DFT results

r²SCAN gives orthorhombic TaCoAs (space group Pnma, No. 62) a net magnetization of 0.26 Bohr magnetons per atom.

r2SCAN+rVV10 predicts that monoclinic La4GeI5 (space group C2/m, No. 12) has a net magnetization of 0.00 Bohr magnetons per atom.

GGA-PBEsol predicts that orthorhombic NaIn2 (space group Cmcm, No. 63) has a net magnetization of 0.00 Bohr magnetons per atom.

r²SCAN predicts that cubic Ta7Ga (space group Im-3m, No. 229) has a net magnetization of 0.00 Bohr magnetons per atom.

GGA-PBEsol predicts that BaCu4Se3 (space group Cmcm) has a net magnetization of 0.00 Bohr magnetons per atom.

r2SCAN+rVV10 predicts that cubic ytterbium oxychloride (space group P213, No. 198) has a net magnetization of 0.33 Bohr magnetons per atom. As measured, YbOCl (layered trigonal R-3m) has a saturation moment per atom of 0.5333 μB (single crystal, in a saturating field, along c, 1.8 K, vibrating sample magnetometry).

r²SCAN predicts that monoclinic Sr2CaTeO6 (space group C2/m, No. 12) has a net magnetization of 0.00 Bohr magnetons per atom.

GGA-PBE gives monoclinic NiMn2Cl6 (space group C2/m, No. 12) a net magnetization of 0.00 Bohr magnetons per atom.